Computed values

## Pd7In (space group I4/mmm)
OFR2 results
average volume per atom: 15.1 Å³ per atom

## ThNiSi2 (space group Cmcm)
r2SCAN results
average volume per atom: 17.3 Å³ per atom

## LuRhGe (space group Pnma)
r2SCAN results
average volume per atom: 17.8 Å³ per atom
observed: volume = 17.73 Å³/atom (diffraction)

## alpha-O (space group C2/m), started as C2/m
rVV10 results
average volume per atom: 16.9 Å³ per atom

## Li2ScHfN3 (space group P21/c)
r2SCAN results
average volume per atom: 10.3 Å³ per atom

## Na4Pt7Ga6 (space group Im-3m)
r2SCAN results
average volume per atom: 16.8 Å³ per atom

## Pt(Se0.1145S0.8855)2 (space group P-3m1), random mixed crystal
r²SCAN+rVV10 results
average volume per atom: 19.0 Å³ per atom

## Ga2AlIn2Sb5 (space group R3m)
HISS results
average volume per atom: 30.8 Å³ per atom

## Ti2CoNiPt2Zn2 (space group P-4m2)
r2SCAN results
average volume per atom: 13.7 Å³ per atom

## CoNiZnSn (space group F-43m)
PBEsol results
average volume per atom: 13.1 Å³ per atom

## Cs6GaBi3 (space group P21/m)
r²SCAN+rVV10 results
average volume per atom: 45.5 Å³ per atom

## Ir3Ga2Al (space group P4/mmm), -0.75% biaxial strain in the (001) plane
PBEsol results
average volume per atom: 13.6 Å³ per atom

## LuTiAl6 (space group P-6m2)
r²SCAN+D3(BJ) results
average volume per atom: 16.5 Å³ per atom

## Ti5NiSb2 (space group I4/mcm)
PBEsol results
average volume per atom: 16.7 Å³ per atom

## NaIn3P2Se2 (space group P-4m2)
OFR2 results
average volume per atom: 27.7 Å³ per atom

## SnHf3CGe3 (space group P3m1)
r2SCAN results
average volume per atom: 24.8 Å³ per atom

## ScTiP2 (space group R-3m), under 20 GPa
HSE06 results
average volume per atom: 14.7 Å³ per atom

## SiSe2 (space group P42/nmc)
r²SCAN+rVV10 results
average volume per atom: 24.5 Å³ per atom
observed: SiSe2 (Ibam): volume = 28.25 Å³/atom (diffraction)

## Ni2RhZn (space group Cmmm)
r2SCAN results
average volume per atom: 11.9 Å³ per atom

## hexagonal Li3Sb, +2.4% isotropic strain within the (0001) plane
PET-MAD-S 1.6 (machine-learned potential) results
average volume per atom: 20.6 Å³ per atom
observed: unstrained Li3Sb (P63/mmc): volume = 19.88 Å³/atom (diffraction)

## HfTiSi (space group P4/nmm), +0.8% uniaxial strain along [110]
PBEsol results
average volume per atom: 16.8 Å³ per atom

## Zn2SnGePAs3 (space group P1)
r²SCAN+D3(BJ) results
average volume per atom: 22.8 Å³ per atom

## YNi2In (space group Pmma)
r2SCAN results
average volume per atom: 17.6 Å³ per atom

## Co2WSi3 (space group P-4m2)
PET-OMat-S (machine-learned potential) results
average volume per atom: 13.7 Å³ per atom

## Na2Np2HfS6 (space group C2/m)
r2SCAN results
average volume per atom: 24.8 Å³ per atom

## TbFeSi (space group P4/nmm)
r2SCAN results
average volume per atom: 18.2 Å³ per atom

## HfTi2SiC4 (space group P3m1), +1.6% isotropic strain within the (0001) plane
PBEsol results
average volume per atom: 12.9 Å³ per atom

## MnCoGa2 (space group I4/mmm)
r2SCAN results
average volume per atom: 13.1 Å³ per atom
observed: MnCoGa2 (Fm-3m): volume = 12.47 Å³/atom (diffraction)

## MoCo2Ti (space group I4/mmm), under 10 GPa
PBEsol results
average volume per atom: 12.0 Å³ per atom

## Sc3Ti3FeBiSb (space group P-62c)
SevenNet-0 (machine-learned potential) results
average volume per atom: 20.1 Å³ per atom

## CaCd3I8 (space group R-3m)
r²SCAN+rVV10 results
average volume per atom: 37.1 Å³ per atom

## zircon-type ScVO4
PET-OMat-S (machine-learned potential) results
average volume per atom: 12.2 Å³ per atom
observed: volume = 11.79 Å³/atom (296 K, diffraction)